Crystal & Symmetry & Functional & Remark & Formation enthalpy [eV/atom] & experiment \\
\hline
C$_{26}$H$_{31}$NO$_{4}$ & P1 & r²SCAN+rVV10 & - & -0.15 & - \\
CdHg$_{6}$Te$_{7}$ & R3m & r²SCAN+D4 & doubtful: it includes the strain energy of another functional's geometry & -0.23 & - \\
As$_{2}$HgSr$_{2}$ & Cmc2$_{1}$ & r²SCAN+rVV10 & - & -1.07 & - \\
Cr$_{2}$N (dichromium nitride) & Pbcn & PET-OMat-S (machine-learned potential) & - & -0.44 & Cr2N (P-31m): formation enthalpy -26.5 kcal/mol, or -0.383 eV/atom (298 K) \\
ZnCd2O3 & Cc & LDA & - & -1.41 & - \\
RbCa(NH2)3 & C2/c & r2SCAN & - & -0.59 & - \\
L12 Pt$_{3}$Sc & - & optB86b-vdW & - & -1.08 & formation enthalpy -380 kJ/mol \\
NaCaGeBr5 & C2/c & r²SCAN+rVV10 & - & -1.45 & - \\
alpha-beryllium bromide & - & RPBE & it relaxed far from the starting structure & -1.06 & formation enthalpy -369.9 kJ/mol (298 K) \\
K2AcBiS4 & P2/m & r2SCAN & - & -1.56 & - \\
HfPdSi & Pnma & optB86b-vdW & doubtful: it includes the strain energy of another functional's geometry & -0.95 & - \\
Rb2Al2PbSn & P4mm & r2SCAN & - & -0.18 & - \\
Au$_{9}$Bi$_{2}$In & P$\bar{1}$ & r2SCAN & - & 0.00 & - \\
FeS$_{4}$V$_{2}$ & C2/m & r2SCAN & - & -1.03 & - \\
defect chalcopyrite mercury indium selenide & - & r²SCAN+rVV10 & - & -0.58 & - \\
CoNi$_{3}$ & I4/mmm & r2SCAN & - & 0.00 & - \\